[Boltzmann equation in r²SCAN+rVV10] chalcopyrite ZnSiAs2 in I-42d: relative coherence contribution to the lattice thermal conductivity at 300 K (BTE, r2SCAN) = 1.00 %, max-to-min anisotropy ratio of the phonon thermal conductivity at 300 K from r²SCAN BTE calculations = 1.11, lowest principal lattice thermal conductivity at 300 K from the phonon Boltzmann equation with r2SCAN force constants = 21.21 W m-1 K-1, mean ratio of phonon line width to phonon frequency at 300 K (DFT-BTE, r2SCAN) = 0.40 %, average lattice thermal conductivity at 300 K from the Boltzmann transport equation with r2SCAN = 22.76 W m-1 K-1, mean phonon thermal conductivity κph at 300 K and 20 nm grain size calculated using r2SCAN with van der Waals corrections = 3.845 W m-1 K-1; vs observed: thermal conductivity 14 W/(m K) (300 K)
[Boltzmann equation in r²SCAN] MgS in F-43m: relative coherence contribution to the lattice thermal conductivity at 300 K (BTE, r2SCAN) = 0.41 %, max-to-min anisotropy ratio of the phonon thermal conductivity at 300 K from r²SCAN BTE calculations = 1.00, lowest principal lattice thermal conductivity at 300 K from the phonon Boltzmann equation with r2SCAN force constants = 43.36 W m-1 K-1, mean ratio of phonon line width to phonon frequency at 300 K (DFT-BTE, r2SCAN) = 0.63 %, isotropic average of the lattice thermal conductivity at 300 K at the r2SCAN level = 43.4 W m-1 K-1
[Boltzmann equation in r²SCAN] wolframite-type GaTaO4 in P2/c: relative coherence contribution to the lattice thermal conductivity at 300 K (BTE, r2SCAN) = 4.84 %, max-to-min anisotropy ratio of the phonon thermal conductivity at 300 K from r²SCAN BTE calculations = 1.72, smallest principal value of the lattice thermal conductivity tensor at 300 K calculated with the r²SCAN functional = 6.70 W m-1 K-1, mean ratio of phonon line width to phonon frequency at 300 K (DFT-BTE, r2SCAN) = 1.87 %, average lattice thermal conductivity at 300 K from the Boltzmann transport equation with r2SCAN = 9.45 W m-1 K-1
[Boltzmann equation in r²SCAN] calcium gallogermanate in C2, No. 5: relative coherence contribution to the lattice thermal conductivity at 300 K (BTE, r2SCAN) = 53.17 %, max-to-min anisotropy ratio of the phonon thermal conductivity at 300 K from r²SCAN BTE calculations = 1.29, smallest principal value of the lattice thermal conductivity tensor at 300 K calculated with the r²SCAN functional = 1.23 W m-1 K-1, mean ratio of phonon line width to phonon frequency at 300 K (DFT-BTE, r2SCAN) = 5.18 %, average lattice thermal conductivity at 300 K from the Boltzmann transport equation with r2SCAN = 1.37 W m-1 K-1